Computed values

crystal, symmetry, method, mean atomic volume [Å³ per atom], experiment
RbVBr3, P63/mmc, PET-OMat-S (machine-learned potential), 32, volume 29.85 Å³/atom (diffraction)